Computed values

crystal & symmetry & system & method & driving force to decompose in water at pH 7 and 1.23 V [eV per atom] & share of its atoms other than O and H that dissolve or leave as gas at pH 7 and 1.23 V [%] & volume of the solids with oxygen that it turns into at pH 7 and 1.23 V, over its own \\
\hline
RuIr5 & Cmmm, No. 65 & pH: 7 & a Pourbaix diagram (r²SCAN, with tabulated energies of ions and oxides) & 2.08 & 0.00 & 2.3 \\